[r²SCAN] Zr5C3As2 (R-3m): Drude plasma frequency in the a direction = 4.7 eV, ħω_p,c = 1.8 eV
[PBEsol] Sc4PdAg3 (P4/mmm): C33 = 123.2 GPa, C44 = 46.13 GPa, Poisson's ratio (Voigt–Reuss–Hill average) = 0.346, isotropic aggregate V_P = 4.634 km s⁻¹, transverse sound velocity v_t of the polycrystalline aggregate = 2.246 km s⁻¹, θ_D^el = 282.3 K
[r²SCAN] NaRhF5 (C2/c): m_h* (∥ c) = 3.2 m0
[r2SCAN+rVV10 with HSE06 band edges] film of Ni (001) on MgO (001) (rock salt type): electron Schottky barrier = 3.33 eV
[r2SCAN+rVV10] Im-3m Cr (100)/R-3m Ba2NF (10-14) interface (remark: this method failed a lab check: work of separation): work of separation (WoS) = 1.15 J m-2
[HSE06] BaIn4Bi2 (C2/m) (remark: doubtful: it includes the strain energy of another functional's geometry): formation energy per atom = -0.27 eV per atom
[LDA] FePt2Cd (P4/mmm): net magnetization = 0.85 μ_B/atom
[r2SCAN+rVV10] Ca3MgN2 (C2/m): hyperbolic spectral bandwidth Δ(ħω) = 0.93 eV, average interband contribution to Im(ε) in the 800–2500 nm range = 3.3
[PBEsol] MnAu2Ag6 (C2/m): smallest interatomic separation = 2.779 Å
[Boltzmann equation in r2SCAN] YScB2N4 (R-3m), temperature: 300: average lattice thermal conductivity at 300 K (r2SCAN) = 22.0 W m-1 K-1, minimum over directions of the lattice thermal conductivity κ_l at 300 K from r2SCAN Boltzmann transport = 20.26 W m-1 K-1, max-to-min anisotropy ratio of the phonon thermal conductivity at 300 K from r²SCAN BTE calculations = 1.26, average phonon broadening relative to mode frequency at 300 K from the BTE with the r2SCAN functional = 1.29 %, ratio of coherence conductivity κ_c to total lattice thermal conductivity κ_L at 300 K (BTE with the r2SCAN functional) = 1.72 %
[r2SCAN+rVV10 shifted to the HSE06 gap] Sn2Te3 (P-1): refractive index extrapolated to infinite wavelength = 4.07, ε_inf = 16.6, real part of the complex refractive index at 589 nm = 4.68, optical birefringence (λ → ∞) = 0.373, birefringence at 589 nm = 0.925, direct optical absorption onset E_onset at 1 μm⁻¹ = 0.79 eV
[GW (G0W0 from r2SCAN)] AlN (R3m): theoretical minimum vertical gap between the valence and conduction bands = 6.31 eV, quasiparticle renormalization factor Z at the VBM = 0.80, CBM quasiparticle weight Z = 0.84; vs measured: AlN (F-43m): smallest direct gap 5.93 eV (film, spectroscopic ellipsometry)